First-principles data

SevenNet-0+D3(BJ) (machine-learned potential) gives rock salt sodium chloride (+1.5% biaxial strain in (001), no Poisson relaxation) a lowest zone-centre optic mode frequency (negative when imaginary) of 153.2 cm⁻¹. Experimentally, RuAs2 (Pnnm) has a thermal conductivity of 16 W/(m K) (polycrystal, 295 K, laser flash). DFT (PBEsol) gives marcasite-type ruthenium diarsenide a lowest zone-centre optic mode frequency (negative when imaginary) of 128.9 cm⁻¹, an average κ_L at 300 K of 35.80 W/mK and an average κ_L at 300 K (isotopically pure) of 38.27 W/mK. DFT (PBEsol) gives cubic scandium dihydride (ScH2) (space group Fm-3m) (in the unit cell of LuH2) a lowest zone-centre optic mode frequency (negative when imaginary) of 828.6 cm⁻¹. Experimentally, unstrained WC (P-6m2) has a resistivity of 19.2 μΩ cm (printed as conductivity). DFT (PBEsol) predicts that hexagonal tungsten carbide (+2% (0001) biaxial strain) has a lowest zone-centre optic mode frequency (negative when imaginary) of 565.6 cm⁻¹, a phonon-limited in-plane resistivity ρ_ab at 300 K of 11.41 uOhm cm, a c-axis ρ_e-ph at 300 K of 16.04 uOhm cm, an electron-phonon interaction constant lambda of 0.165 and a conduction-electron mean free path at 300 K of 21.14 nm. DFT (PBEsol) predicts that hexagonal Al2CuIr (space group P-6m2) (in the unit cell of AgCuAl2) has a lowest zone-centre optic mode frequency (negative when imaginary) of 63.20 cm⁻¹. PBE+D3(BJ) predicts that trigonal InScSe3 (space group P3m1) has a lowest zone-centre optic mode frequency (negative when imaginary) of 17.29 cm⁻¹. PET-OMAD-S (machine-learned potential) predicts that hexagonal close-packed potassium has a lowest zone-centre optic mode frequency (negative when imaginary) of 30.66 cm⁻¹. r2SCAN meta-GGA predicts that antifluorite magnesium silicide (-2.25% (001) biaxial strain) has a lowest zone-centre optic mode frequency (negative when imaginary) of 259.8 cm⁻¹. DFT (PBE) gives hexagonal AlNb (space group P-6m2) a lowest zone-centre optic mode frequency (negative when imaginary) of 172.6 cm⁻¹. MACE-MPA-0 (machine-learned potential) predicts that cubic rhenium trioxide (pressurized to 5 GPa) has a lowest zone-centre optic mode frequency (negative when imaginary) of 238.9 cm⁻¹. MACE-MPA-0 (machine-learned potential) gives rhombohedral InCuC2O6 (space group R-3) a lowest zone-centre optic mode frequency (negative when imaginary) of 87.31 cm⁻¹. DFT (PBEsol) gives rhombohedral germanium carbide (GeC) (space group R-3m) ([1-100] axis strained uniaxially by +2%) a lowest zone-centre optic mode frequency (negative when imaginary) of 127.7 cm⁻¹, an average κ_L at 300 K of 127.3 W/mK, a κ_L (⊥ c, 300 K) of 135.6 W/mK, a lattice thermal conductivity parallel to c (300 K) of 110.9 W/mK and an average κ_L at 300 K (isotopically pure) of 188.6 W/mK.